Compound  Space group  Case  Functional  Remark  Result  observed
Ti<sub>3</sub>Ag<sub>2</sub>  I4/mmm, #139  -  r²SCAN  -  bulk modulus B 121 GPa  -
Sc<sub>2</sub>Pt<sub>4</sub>AlSi  Amm2, #38  -  r²SCAN  -  CIE L* 75; CIELAB red-green coordinate a* -1; yellowness (b*) 0.00; CIELAB chroma C* 1  -
CaZnIn<sub>4</sub>  -  (110) slab, film thickness ~13 Å, plane indexed on the ordered lattice, Sr replacing the outermost Ca atoms  LDA  -  E<sub>vac</sub> − E<sub>F</sub> 3.20 eV  -
Zn<sub>5</sub>Ga  P-62m, #189  -  r²SCAN  -  volume per atom 15.4 Å³/atom  -
Ti<sub>2</sub>PdCu<sub>2</sub>Zn<sub>2</sub>  R-3m, #166  (10-11) surface, film thickness 3.6 Å  GGA-PBEsol  -  E<sub>vac</sub> − E<sub>F</sub> 3.68 eV  -
FePdAgAu  P4mm  -  r²SCAN + SOC  -  Au orbital moment for magnetization along the c axis 0.019 μ_B; Au orbital moment for magnetization along the a axis 0.029 μ_B  -
GeS  Pmma  -  r²SCAN+rVV10  -  magnitude of C<sub>Q</sub>(S) 30.8 MHz; max. NQR freq. (S) 15.8 MHz  -
C18H48Si4Sn  R3  -  r²SCAN+rVV10  -  ratio of bulk modulus to shear modulus 2.08; speed of longitudinal sound waves 3.51 km/s; speed of sound (transverse waves) 1.90 km/s; mean sound velocity v<sub>m</sub> 2.12 km/s; Debye temperature θ<sub>D</sub> 301 K; κ<sub>min</sub> 0.93 W/m·K  -
Mg<sub>2</sub>HfO<sub>4</sub>  C2/m, #12  self-trapped electron polaron  r²SCAN  -  E<sub>ST</sub> 0.19 eV; E<sub>c</sub> − E<sub>t</sub> 1.24 eV; lattice distortion energy 1.05 eV; activation energy for hopping 0.09 eV  -
LaYBiO2  I4mm  -  r²SCAN  -  zz component of the La electric-field-gradient tensor in its principal axis system 1.09 ×10²¹ V/m²; quadrupole asymmetry parameter for lanthanum 0.00; magnitude of C<sub>Q</sub>(La) 5.45 MHz; max. NQR freq. (La) 1.17 MHz; zz component of the Y electric-field-gradient tensor in its principal axis system 7.17 ×10²¹ V/m²; quadrupole asymmetry parameter for yttrium 0.00  -
La2Si2O7  C2/m  -  HSE  -  calculated E<sub>g</sub> 6.27 eV  -
Pt<sub>2</sub>Cu<sub>3</sub>  I4/mmm, #139  -  HSEsol  -  calculated E<sub>g</sub> 0.00 eV  -
CaB<sub>2</sub>C<sub>6</sub>  Fmm2, #42  -  r²SCAN  -  phononic thermal conductivity κ<sub>ph</sub> parallel to the crystallographic a axis at room temperature from the BTE at the r2SCAN level 83.69 W/m·K; b-axis κ<sub>l</sub> at room temperature obtained by solving the BTE with the r²SCAN functional 10.13 W/m·K; lattice thermal conductivity along the c axis at room temperature (BTE, r2SCAN) 73.22 W/m·K; Λ at κ<sub>cum</sub>/κ<sub>L</sub> = 0.5 (r2SCAN phonon BTE, 300 K) 34.8 nm; Tr(κ<sub>L</sub>)/3 of the isotopically pure material at room temperature (BTE, r2SCAN functional) 62.89 W/m·K; four-phonon contribution to the total scattering rate of heat-carrying phonons at room temperature (BTE, r2SCAN) 4.7 %  -
HfVO<sub>4</sub>  C2/m, #12  -  r²SCAN+U  -  linear pressure coefficient of E<sub>g</sub> -14.1 meV/GPa; calculated band-gap deformation potential dE_g/d ln V 2.07 eV; relative change in magnetic moment per unit volumetric strain, (dM/M)/(dV/V) 0.42; incompressibility K 147 GPa  -
KNdSiS<sub>4</sub>  P2<sub>1</sub>, #4  -  r²SCAN+rVV10  4f levels left out  spontaneous polarization P<sub>s</sub> 7.5 μC cm⁻²; upper limit of the energy barrier to polarisation reversal 2.8 meV atom⁻¹; upper bound on the polar well depth 2.8 meV atom⁻¹; upper bound on the ideal switching field 3.8 MV/cm; energy of the nonpolar reference structure relative to the polar phase 2.8 meV atom⁻¹  -
Sr<sub>2</sub>PtAgSn<sub>2</sub>  Pmc2<sub>1</sub>, #26  -  r²SCAN  -  CIE L* 71; CIELAB red-green coordinate a* -5; yellowness (b*) -5; CIELAB chroma C* 7  -
Ti<sub>8</sub>AlSb<sub>2</sub>  C2/m, #12  -  r²SCAN  -  calculated SOC-corrected band gap 0.00 eV  -
Ni2RuIr  I-4m2  -  r²SCAN  -  plasma frequency 5.88 eV; rms Fermi velocity ⟨v_F²⟩^(1/2) 4.30 ×10⁵ m/s; electrical resistivity times electron MFP 6.53 ×10⁻¹⁶ Ω m²; minimum unscreened plasma frequency 3.42 eV; ω<sub>p</sub>,max 6.79 eV; best-axis ρλ 5.11 ×10⁻¹⁶ Ω m²  -
LaAu<sub>4</sub>Ge<sub>2</sub>  P4<sub>2</sub>/mnm, #136  -  r²SCAN  -  mean Bader effective charge Q<sub>B</sub> of La 1.63 e; mean Bader effective charge Q<sub>B</sub> of Au -0.44 e; mean Bader effective charge Q<sub>B</sub> of Ge 0.07 e  -
Li<sub>2</sub>AgF<sub>4</sub>  P2<sub>1</sub>/c, #14  (10-2) surface  r²SCAN  -  VBM depth below vacuum 6.87 eV  -
stannite-type Cu<sub>2</sub>MnGeSe<sub>4</sub>  -  -  r²SCAN  -  calculated direct gap E<sub>g</sub>^dir 0.42 eV  Cu2MnGeSe4 (Pmn21): band gap 1.48 eV
ScRu4Si3  R-3m  spin-orbit: if heavy  phonons alone in r²SCAN, at 300 K  -  ρ<sub>ph</sub>(300 K) 10.40 μΩ·cm; electron λ<sub>mfp</sub> (300 K, r2SCAN, any SOC correction applied) 20.1 nm  -
AgHgPS<sub>4</sub>  Pc, #7  free carriers (electrons)  r²SCAN + SOC  -  Seebeck coefficient (1e+18 cm⁻³ doping, 300 K) -347 μV K⁻¹; Seebeck coefficient (1e+19 cm⁻³ doping, 300 K) -164 μV K⁻¹; Seebeck coefficient (1e+20 cm⁻³ doping, 300 K) -49 μV K⁻¹; Seebeck coefficient (1e+21 cm⁻³ doping, 300 K) -46 μV K⁻¹  -
K<sub>2</sub>PbSc<sub>2</sub>O<sub>6</sub>  C2/m, #12  -  HSE  -  calculated E<sub>g</sub> 3.84 eV  -
D022 VPt<sub>3</sub>  I4/mmm, #139  biaxial ε<sub>∥</sub> = +1.5%, (100) plane  MEAM (force field)  -  elastic strain energy 6.571 meV atom⁻¹; mean in-plane stress σ<sub>∥</sub> (positive = tensile) 4.900 GPa  -
C<sub>4</sub>H<sub>2</sub>O<sub>4</sub>N<sub>2</sub>  P2<sub>1</sub>/c, #14  -  r²SCAN+rVV10  -  mean C Bader volume 4.7 Å3; mean H Bader volume 2.3 Å3; mean O Bader volume 15.9 Å3; mean N Bader volume 13.1 Å3  -
TbPdSb  P6<sub>3</sub>/mmc, #194  -  r²SCAN  -  real part ε<sub>1</sub> of the complex permittivity for 633 nm light 7.3; imaginary relative permittivity (2nk) at 633 nm 20  -
YPd3Si  P4mm  -  r²SCAN  -  real part ε<sub>1</sub> of the complex permittivity for 633 nm light -6.5; imaginary relative permittivity (2nk) at 633 nm 14  -
Sc<sub>4</sub>GaC<sub>2</sub>As  P-6m2, #187  -  r²SCAN  -  interband imaginary permittivity ε″ at 0.5 eV 6.0; interband imaginary permittivity ε″ at 0.75 eV 8.5; interband imaginary permittivity ε″ at 1 eV 13; interband imaginary permittivity ε″ at 1.25 eV 20; interband imaginary permittivity ε″ at 1.5 eV 17; interband imaginary permittivity ε″ at 2 eV 13  -
RbNaPaBr<sub>6</sub>  P-31c, #163  -  r²SCAN+rVV10  -  magnetic moment at the Pa site 0.97 μ_B  -
NaGaGe<sub>2</sub>O<sub>6</sub>  C2/c, #15  temperature: 600 K  r²SCAN  -  upper cut-off frequency enclosing 50% of the integrated spectral thermal conductivity κ(ω) for 100 nm grains 74 1/cm; upper cut-off frequency enclosing 90% of the integrated spectral thermal conductivity κ(ω) for 100 nm grains 322 1/cm  -
Rh2O3(II)-type indium oxide  -  biaxial ε<sub>∥</sub> = +3%, (010) plane  GGA-PBEsol  without LO-TO splitting  highest optical phonon frequency at Γ 561 1/cm  unstrained In2O3 (cubic bixbyite, Ia-3): highest zone-centre phonon 628 cm⁻¹ (powder, 300 K, Raman scattering)